DFT results

Experiment gives MgO (Fm-3m) a volume of 9.34 Å³/atom (diffraction).
Task: estimate the SCAN result for MgO (Fm-3m).
Answer: volume 9.3 Å³/atom

In experiments on MgZnO2 (alloy, P63mc), the band gap is 4.5 eV (film).
Q: What does SCAN give for tetragonal MgZnO2 (P-4m2) (-1% equibiaxial strain in (100))?
A: The theoretical smallest direct gap is 2.468 eV.

Q: What does r2SCAN give for orthorhombic Pb(N3)Br (Pnma)?
A: The density is 5.73 g/cm³, the energy above competing phases is 303 meV/atom and the cohesive energy is 3.73 eV/atom.

Task: estimate the r2SCAN result for orthorhombic Ca2SbAs (P2_12_12_1).
Answer: net moment 0.00 μB/atom

Q: What does PBE give for LiLuPt2 (Fm-3m)?
A: The density is 13.65 g/cm³, the energy above competing phases is 21 meV/atom, the cohesive energy is 5.14 eV/atom and the states at Fermi level is 0.35 per eV per atom.

Experiment gives YBi2O4I (P4/mmm) a volume of 18.14 Å³/atom (diffraction).
Q: What does PBE give for tetragonal YBi2O4I (P4/mmm)?
A: The volume is 18.9 Å³/atom.

Task: estimate the r2SCAN result for γ-titanium monoaluminide (P4/mmm) (uniaxially strained by +1% along [110]).
Answer: density of states within about 0.2 eV of the Fermi level 0.786 states/eV per atom, mean Fermi velocity 4.129 10⁵ m/s, Drude plasma energy (mean over directions) 5.006 eV, resistivity times mean free path, ρλ (mean over directions) 9.069 10⁻¹⁶ Ω m², energy relative to the unstrained cell 0.773 meV/atom and uniaxial stress, positive in tension 1.394 GPa

Q: What does r2SCAN give for monoclinic NaSeO2F (Cc)?
A: The volume is 15.1 Å³/atom.

Task: estimate the r2SCAN result for orthorhombic NbNiP2 (Pnma).
Answer: net moment 0.00 μB/atom

Experiment gives PbCO3 (Pnma) a band gap of 4.4 eV.
Q: What does DD-RSH-CAM with spin-orbit coupling give for rhombohedral PbCO3 (lead(II) carbonate) (R3m)?
A: The theoretical band gap is 5.65 eV.

Task: estimate the PBEsol result for orthorhombic GaAlPSb (Pmm2) (remark: doubtful: the gap is so narrow that the bands may be inverted).
Answer: hole mass (harmonic mean over directions) 0.151 m_e

Task: estimate the r2SCAN result for hexagonal Zr2SbP (P6_3/mmc).
Answer: density 6.53 g/cm³, cohesive energy 5.62 eV/atom and states at Fermi level 0.249 per eV per atom